Calculated properties

Formula & Space group & Case & Theory & Remark & Result & experimental value \\
\hline
tetragonal TiNbCP & P4/mmm & - & MACE-MPA-0 (machine-learned potential) & - & volume per atom 12.8 Å^3/atom & - \\
rhombohedral FeCrO3 & R-3 & - & r²SCAN+U & - & maximum on-site magnetic moment 3.90 μB; saturation magnetization 0.47 T; energy of the lowest non-ferromagnetic order relative to the ferromagnetic state -143 meV per magnetic atom & - \\
hexagonal BN & P-6m2 & (0001) in-plane biaxial strain of -4.5%, no out-of-plane cell relaxation & HSE03 & - & calculated minimum direct band gap 5.965 eV & BN (hexagonal (h-BN), P63/mmc): smallest direct gap 6.45 eV (film, doped, 300 K, photocurrent excitation spectroscopy) \\
LiNi2Si & Fm-3m & - & r2SCAN & - & resistivity ρ at 300 K 6.4 uOhm cm & - \\
beta-USi2 & - & - & r²SCAN, for the best-conducting or the mean polarisation & above a zero of ε1 at 0.88 eV that is too damped to count & lowest plasmon energy (best-conducting or mean polarization) 16.60 eV & - \\
triclinic MgFe2SiO6 & P-1 & - & PBE & - & maximum on-site magnetic moment 3.44 μB; saturation magnetization 0.00 T; energy of the lowest non-ferromagnetic order relative to the ferromagnetic state -398 meV per magnetic atom & - \\
rhombohedral ZnFeInO4 & R3m & - & r²SCAN+U & - & magnetization M 0.00 μB per atom & - \\
orthorhombic InBr & Cmcm & - & PBEsol & - & electron effective mass 0.19 m_0 & - \\
TlBiO2 & P4mm & - & HSE06 with spin-orbit coupling & - & fraction of the CBM spin texture along a single axis (HSE06) 50 %; HSE06 spin splitting at the conduction band minimum 456 meV; bandgap calculated using HSE06 with SOC 2.27 eV; HSE06 spin splitting at the valence band maximum 26 meV; HSE06 Rashba coefficient αR at the CBM 1.55 eV Å; HSE06 overall share of conduction-band-edge spins along a single axis 50 % & - \\
WPo3O9 & R-3 & - & r²SCAN, of the electrons alone, at long wavelengths & - & linear birefringence 0.221; refractive index (RI) 2.491 & - \\
hexagonal CaBeSi & P-6m2 & - & r2SCAN & - & D_calc 2.24 g/cc; cohesion energy 3.89 eV/atom; electronic DOS g(EF) 0.35 per eV per atom & - \\
rhombohedral Hf2CN & R-3m & neutral C antisite on the N site (C_N), relative to the pure elements, supercell of 28 atoms & PBEsol & - & E_form 1.91 eV & - \\
wurtzite BP & - & at 3 GPa & PBEsol & - & volume per atom 11.4 Å^3/atom & BP (F-43m) at ambient pressure: volume 11.77 Å³/atom (diffraction) \\
orthorhombic TaIr7 & Fmmm & - & r2SCAN & - & formation energy from the elements -0.27 eV/atom & - \\
Ge3C & P-4m2 & - & PET-OMAD-S (machine-learned potential) & - & frequency of the lowest Γ-point optical mode (negative values denote imaginary frequencies) 118.3 cm^-1 & - \\
trigonal PdBrF & P3m1 & - & r²SCAN+rVV10 & - & D_calc 5.71 g/cc; formation energy ΔEcp relative to the most competing phases 30 meV/atom; cohesion energy 3.16 eV/atom & - \\